DFT results

* WCo2Pt (I-4m2), spins alternating (100) planes: PBEsol (remark: doubtful) largest spin moment on one atom 0.000 μB
* GdCuOSe (P4/nmm): HISS largest spin moment on one atom 6.924 μB
* orthorhombic AsBMnO (Pmc2$_{1}$), at 12 gigapascals: PBEsol largest spin moment on one atom 2.956 μB
* hexagonal CsGdS$_{2}$ (P6$_{3}$/mmc): HSE06 largest spin moment on one atom 6.992 μB
* alpha-nickel(II) molybdate, +2.4% biaxial strain parallel to (100): HSE06 largest spin moment on one atom 1.753 μB, energy relative to the unstrained cell 9.132 meV/atom, mean in-plane stress, positive in tension 4.868 GPa; vs lab value: unstrained NiMoO4 (C2/m): ordered moment = 1.62 μB (for Ni, 1.5 K, neutron powder diffraction)
* triclinic CsF$_{6}$GaSn (P1), neutral Va$_\text{F}$ defect (site 2 of 6), 27-atom supercell: PBEsol (remark: doubtful: differences from other cells or methods may come from unequal k-meshes, smearings or other settings) largest spin moment on one atom 0.182 μB
* triclinic MgO$_{10}$V$_{4}$ (P$\bar{1}$): LDA+U largest spin moment on one atom 0.951 μB
* orthorhombic copper(II) metasilicate (CuSiO$_{3}$) (Pmma): rev-vdW-DF2 (remark: not the ground state) largest spin moment on one atom 0.634 μB
* monoclinic CaCl$_{6}$Mn (C2), two-dimensional structure, 1 ML: LDA largest spin moment on one atom 3.087 μB
* rhombohedral CoMgO$_{6}$Y$_{2}$ (R$\bar{3}$), (11$\bar{2}$0)-oriented surface, 10.8 Å thick layer: HSE06 largest spin moment on one atom 2.314 μB
* monoclinic O$_{6}$RuSnSr$_{2}$ (C2/m): HSE06 largest spin moment on one atom 1.582 μB
* rhombohedral BiCrF$_{6}$ (R$\bar{3}$): PBEsol largest spin moment on one atom 2.496 μB
* cubic Br$_{6}$Rb$_{2}$U (Fm$\bar{3}$m): HSE06 largest spin moment on one atom 1.957 μB
* monoclinic Cr$_{2}$O$_{7}$Si$_{2}$ (C2/m): PBEsol (remark: not the ground state) largest spin moment on one atom 2.551 μB
* trigonal BaMoO$_{6}$P (P312): N12 largest spin moment on one atom 0.770 μB
* monoclinic Cl$_{2}$H$_{4}$O$_{2}$V (C2/m): LDA (remark: not the ground state) largest spin moment on one atom 3.058 μB
* monoclinic C$_{8}$H$_{5}$NiS$_{5}$ (P2$_{1}$), at 6 gigapascals: PBEsol largest spin moment on one atom 0.322 μB
* WV2S2Se4 (P3m1): HSE06+D3(BJ) largest spin moment on one atom 1.238 μB
* FeRh2S4 (P-1): HISS (remark: doubtful: the cell isn't fully relaxed) largest spin moment on one atom 3.530 μB
* MoCdInF6 (P312): HSE06 largest spin moment on one atom 2.009 μB
* cubic Ni$_{4}$O$_{8}$SiSn (F$\bar{4}$3m), at 4 gigapascals: LDA+U largest spin moment on one atom 1.737 μB